DFT results

compound & space group & system & functional & remark & result & lab value \\
\hline
Na₂ZnPbSeS₃ & Cm & - & DFT-r2SCAN & without LO-TO splitting & highest Γ-point phonon frequency 290 cm-1 & - \\
BaNiIrP₂ & I4̄m2 & - & DFT-r2SCAN & - & electric field gradient (EFG) V_zz at barium nuclei -8.75 ×10²¹ V/m²; (V_xx − V_yy)/V_zz at the Ba site 0.00; abs(C_Q) for Ba 50.0 MHz; highest Ba NQR frequency 25.0 MHz; electric field gradient (EFG) V_zz at nickel nuclei 3.26 ×10²¹ V/m²; (V_xx − V_yy)/V_zz at the Ni site 0.00 & - \\
BaErCuS₃ & Cmcm & - & DFT-r2SCAN & - & hole effective mass along [100] 0.51 m0; m_h* along c 1.5 m0; hole eff. mass (b direction) 2.3 m0 & - \\
chromic sulfide & P2₁/m & - & DFT-r2SCAN & - & theoretical lowest direct bandgap 1.21 eV & Cr2S3 (R-3): band gap = 0.98 eV (powder, UV-Vis absorption) \\
Fe₅IrB₂(110) surface & Amm2 & - & DFT-r2SCAN & - & WF 5.00 eV & - \\
Mg3MoN4 & Pmn21 & Mg vacancy, site 2a at 0 0.16 0, in equilibrium with the phases into which the crystal would decompose & r²SCAN with HSE06 band edges & further charges may be stable & defect formation energy at the valence band maximum (q = -1) 7.08 eV; defect formation energy at the valence band maximum (q = -2) 8.55 eV & - \\
Au₄Ag(110) surface & C2/m & 10.3 Å thin film & rMS-RPBEl & - & electronic density of states near the Fermi level (within about 0.2 eV) 0.270 states/eV per atom & - \\
epsilon-Ag₃Sn & Pmmn & - & DFT-r2SCAN & - & compressive thermal stress along a per unit temperature rise in a fixed cell at 300 K 6.2 MPa/K; temperature derivative of thermal pressure in the b direction at 300 K 6.4 MPa/K; thermal pressure coefficient along the c axis at 300 K 6.1 MPa/K & - \\